Calculated properties

r2SCAN+rVV10 predicts that Se (space group P3221) has an E_form of 0.02 eV/atom. Experimentally, Se (P21/c) has a formation enthalpy of 2.151 kJ/mol (0 K, evaluated calorimetry).